First-principles data

## Y2ZnRhO6 (space group P2_1/c)
r2SCAN results
electrons per atom (filled shells, Y 4d): 1.2
band centre from the valence band top (filled shells, Y 4d): -3.79 eV
electrons per atom (filled shells, Zn 3d): 9.9
band centre from the valence band top (filled shells, Zn 3d): -5.30 eV
electrons per atom (filled shells, Rh 4d): 7.0
band centre from the valence band top (filled shells, Rh 4d): -3.23 eV

## NbRhPtPd (space group I-4m2)
PBEsol results
elastic Debye temperature: 390.7 K

## LaMg2Zn2In2 (space group R-3m)
r2SCAN results
nearest neighbours (Zn–In): 2.69 Å
nearest neighbours (Mg–In): 3.01 Å
nearest neighbours (La–Zn): 3.28 Å

## SrPd4Zn6 (space group P-6m2)
r2SCAN results
states at the Fermi level: 0.42 per eV per atom

## AuAlS2 (space group P3m1)
HSE06 results
density: 6.592 g/cm³
mean distance to the nearest neighbour: 2.370 Å
lattice constant a: 3.502 Å
lattice constant c: 6.833 Å
mean distance from Au to its 4 nearest neighbours: 2.653 Å

## T′-La2CuO4 (space group I4/mmm)
r2SCAN results
largest spin moment within a sphere: 0.48 μB
experiment: La2CuO4 (Cmce): ordered moment = 0.6 μB (for Cu, neutron diffraction)

## La6Zn5Ge (space group Cmmm)
r2SCAN results
field gradient Vzz (Ge): -1.39 ×10²¹ V/m²
field gradient's asymmetry (Ge): 0.09
quadrupole coupling size (Ge): 6.59 MHz
highest NQR line (Ge): 1.10 MHz

## AgRhNpO6 (space group P-31c)
r2SCAN results
formation energy: -1.62 eV per atom